Experiment gives CsI (Pm-3m) a longitudinal speed of sound of 2.225 km/s (CsCl type, 286 K, Hill average from single-crystal constants, ultrasonic pulse), a transverse speed of sound of 1.267 km/s (CsCl structure, polycrystal, derived from elastic constants and density, VRH average) and a Debye temperature of 124 K (single crystal, calorimetric, specific heat at 1.7-20 K). PBE+D3 gives B2 caesium iodide a longitudinal sound velocity of 2.21 km s⁻¹, a transverse sound velocity of 1.29 km s⁻¹ and a θ$_{Debye}$ of 117 K.
Experimentally, CuI (F-43m) has a longitudinal speed of sound of 2.797 km/s (zincblende, single crystal, 300 K, Hill average of single-crystal constants, ultrasonic pulse) and a Debye temperature of 181 K (zincblende). DFT-r2SCAN gives γ-CuI (F-43m) a longitudinal sound velocity of 3.36 km s⁻¹, a transverse sound velocity of 1.68 km s⁻¹ and a θ$_{Debye}$ of 184 K.
r2SCAN+rVV10 gives melt-quenched amorphous BSiO$_{x}$N$_{y}$ (B:Si = 50:50, O:N = 70:30) (remark: a learned potential made the glass; the cells have voids) a longitudinal sound velocity of 6.61 km s⁻¹ and a transverse sound velocity of 3.72 km s⁻¹.